DFT results

Crystal  Symmetry  System  Theory  Remark  Result  experimental value
monoclinic MoNaP₂O₇  P2₁/c, monoclinic  -  r²SCAN+U  Some of its fitted couplings may be false, so none of these values can be relied on  mean spins with what they induce (Mo) 3 μB  -
Sr3BiN  Pm-3m  -  HSE06  -  calculated band gap 0.92 eV  band gap = 0.89 eV (powder, diffuse reflectance)
tetragonal Ru₂LaGe₂B  P4/mmm, tetragonal  -  r2SCAN  -  plasma frequency 3.96 eV; rms Fermi velocity 4.90 ×10⁵ m/s; resistivity times mean free path 16.6 ×10⁻¹⁶ Ω m²; lowest plasma frequency 3.50 eV; highest plasma frequency 4.74 eV; resistivity times mean free path along best axis 12.4 ×10⁻¹⁶ Ω m²  -
LaSb3O9  Cmcm  interstitial La, in the growth that favours it most  r²SCAN with HSE06 band edges  further charges may be stable  formation energy with Fermi level in mid gap 0.20 eV  -
hexagonal MoW₂Se₆  P6̄m2, hexagonal  Va_W  r²SCAN+rVV10 with HSE06 band edges  -  zero phonon line (electron capture at charge 0) 0.88 eV; relaxation energy (electron capture at charge 0) 0.06 eV; emission peak if radiative (electron capture at charge 0) 0.82 eV; emission width at 300 K (electron capture at charge 0) 0.13 eV  -
hexagonal TlY₂CsTe₄  P6̄m2, hexagonal  -  SG4  -  elastic constant C33 60.33 GPa; elastic constant C44 22.46 GPa; Poisson's ratio (Hill average) 0.261; longitudinal speed of sound in a polycrystal 3.038 km/s; transverse speed of sound in a polycrystal 1.728 km/s; elastic Debye temperature 174.6 K  -
trigonal Sr₂RaTe₃  P3̄m1, trigonal  -  r²SCAN+rVV10  -  mean electron effective mass 0.38 m_e  -
tetragonal FeBiSr₂O₆  I4/m, tetragonal  -  r²SCAN + spin-orbit coupling  -  orbital moments (spins along a, Fe) 0.013 μB  -